Simulation summary

Task: estimate the HSE06 result for ZrZnIn2 (P4/mmm).
Answer: elastic Debye temperature θ_D 324.7 K

Q: What does MACE-MPA-0 (machine-learned potential) give for Ir4N (Pm-3m) (remark: without LO-TO splitting)?
A: The ω_max(Γ) is 416 cm-1.

Task: estimate the r2SCAN result for Mo1 Rh2 Ti3 (#123).
Answer: theoretical energy gap 0.00 eV

Task: estimate the r2SCAN+U result for Ag4 Ni3 O10 Sb2 (#12).
Answer: 4d-projected electron count per Ag site in the occupied bands 9.7, occupied Ag 4d band center relative to the valence band maximum -2.98 eV, 3d-projected electron count per Ni site in the occupied bands 8.2, occupied Ni 3d band center relative to the valence band maximum -3.03 eV, 5s-projected electron count per Sb site in the occupied bands 0.7 and occupied Sb 5s band center relative to the valence band maximum -9.02 eV

Task: estimate the r2SCAN result for ZnPtF6 (R-3) (at 600 K).
Answer: percentage ratio of third-order to harmonic forces under classical thermal sampling 24, Γ_4ph as a percentage of Γ_total for heat-carrying phonons 17 and off-diagonal contribution to lattice thermal conductivity in percent 13

Measurements on C6H6 (Pbca) find a band gap of 8.0 eV (upper end of the quoted range of measured gaps) and an optical gap of 4.7 eV (lowest singlet exciton).
Task: estimate the HSE06 result for benzene I (C6H6).
Answer: theoretical smallest valence-to-conduction band separation at the same k-point 5.51 eV and theoretical band gap in the presence of spin-orbit coupling 5.37 eV

Q: What does HSE06 + spin-orbit coupling give for Ag3 Ta1 Te4 (#215)?
A: The undoped thermopower S at 900 K with relaxation time inversely proportional to the DOS is 868 μV/K.

Task: estimate the HSE06 result for rock-salt PrN (Fm-3m).
Answer: intrinsic electron or hole concentration at 300 K 5.2e+14 per cm³, intrinsic electron or hole concentration at 600 K 3.2e+17 per cm³ and intrinsic electron or hole concentration at 900 K 3.9e+18 per cm³

Task: estimate the r2SCAN result for LaCo5Ge3 (Cmcm).
Answer: average Bader volume of La 21.4 Å^3, average Bader volume of Co 12.9 Å^3 and average Bader volume of Ge 16.7 Å^3

Task: estimate the r2SCAN result for Al1 Mo1 V2 (#123).
Answer: ε_2 at 0.5 eV excluding the intraband (Drude) term 14, ε_2 at 0.75 eV excluding the intraband (Drude) term 46, ε_2 at 1 eV excluding the intraband (Drude) term 51, ε_2 at 1.25 eV excluding the intraband (Drude) term 47, ε_2 at 1.5 eV excluding the intraband (Drude) term 40 and ε_2 at 2 eV excluding the intraband (Drude) term 35

Task: estimate the PBEsol result for Ca1 Pt1 Si2 (#194) (remark: without LO-TO splitting).
Answer: ω_max(Γ) 334 cm-1

Task: estimate the HISS+SOC result for the (100) Al1 As2 In2 Sb1 surface (#119) (10.8 Å slab).
Answer: surface ionization potential (IP) 5.19 eV

Q: What does r2SCAN give for BaRhZn2In (P4/mmm)?
A: The ħω_p is 2.90 eV, the v_F,rms is 4.11 ×10⁵ m/s, the λ × ρ_0 is 27.9 ×10⁻¹⁶ Ω m², the minimum plasma energy ħω_p is 2.88 eV, the largest principal value of ω_p is 2.94 eV and the ρλ product along the best axis is 25.3 ×10⁻¹⁶ Ω m².

Task: estimate the r2SCAN result for H2 Ho1 O4 Tb1 (#6).
Answer: effective hole mass parallel to a 0.97 m0, m_h* (∥ b) 1.4 m0 and m_h* (⊥ ab plane) 12 m0

Q: What does r2SCAN + spin-orbit coupling give for electrons in Tl3BiCl6 (P42/m)?
A: The largest ratio of power factor to scattering time at 300 K is 5.8 ×10¹⁰ W/(m K² s), the largest ratio of power factor to scattering time at 600 K is 12 ×10¹⁰ W/(m K² s) and the largest ratio of power factor to scattering time at 900 K is 15 ×10¹⁰ W/(m K² s).

Q: What does r2SCAN+rVV10 give for amorphous Ta52Ti48 oxide (remark: a learned potential made the glass; this method failed its lab check; its conductivities tend to be low)?
A: The κ_AF(300 K) is 0.806 W/(m K) and the 300 K thermal diffusivity is 0.338 mm²/s.

Task: estimate the r2SCAN result for Al1 Co1 V1 (#63).
Answer: stiffness matrix element C44 108 GPa, stiffness matrix element C55 105 GPa and stiffness matrix element C66 137 GPa

Task: estimate the r2SCAN result for Al1 Co3 Sc2 (#194).
Answer: density of electronic states at ε_F 0.71 per eV per atom

Task: estimate the r2SCAN result for Hf1 In1 (#10).
Answer: CIE L* 76, CIELAB a* 1, colour coordinate b* 0.00 and colour coordinate C* (CIELAB) 1

Q: What does r2SCAN+rVV10 give for C12H10N4O3 (#2)?
A: The 2p-projected electron count per C site in the occupied bands is 2.7, the occupied C 2p band center relative to the valence band maximum is -5.14 eV, the 1s-projected electron count per H site in the occupied bands is 0.7, the occupied H 1s band center relative to the valence band maximum is -6.25 eV, the 2p-projected electron count per O site in the occupied bands is 4.5 and the occupied O 2p band center relative to the valence band maximum is -3.61 eV.

Task: estimate the r2SCAN result for C11 Cd8 V16 (#10).
Answer: mean atomic volume 12.3 Å^3/atom

Q: What does r2SCAN give for hcp Au (P63/mmc)?
A: The DOS at E_F with SOC is 0.30 per eV per atom.

Q: What does r2SCAN give for HfNi5Si (P4/mmm)?
A: The ħω_p is 2.79 eV, the v_F,rms is 3.91 ×10⁵ m/s, the λ × ρ_0 is 31.1 ×10⁻¹⁶ Ω m², the minimum plasma energy ħω_p is 2.65 eV, the largest principal value of ω_p is 2.85 eV and the ρλ product along the best axis is 30.6 ×10⁻¹⁶ Ω m².

Measurements on the interface of Ge with Si find a valence band offset of 0.17 eV (in size, strained Si on Ge(001), calculated deformation potentials used, core-level photoemission). Measurements on the interface of Si with Ge find a conduction band offset of 0.15 eV (in size, n-N heterojunction, current-voltage).
Q: What does r2SCAN+rVV10 with HSE06 band edges give for Fd-3m Ge(110) on Fd-3m Si(110), fit 3?
A: The valence band offset ΔE_v (positive if lower in the substrate) is 0.919 eV and the conduction band offset ΔE_c (positive if lower in the substrate) is 0.475 eV.